Simulation summary

crystal; space group; functional; volume [Å³ per atom]; expt.
tetragonal elemental tin (Sn); I4/mmm; GGA-PBEsol; 37; Sn (I41/amd): volume 27.05 Å³/atom (diffraction)
cubic BePd; P2_13; r²SCAN; 12; BePd (Pm-3m): volume 11.13 Å³/atom (diffraction)
SiTe2; I4/mcm; WC; 25; -
monoclinic GaCoSc; C2/m; r²SCAN; 16; -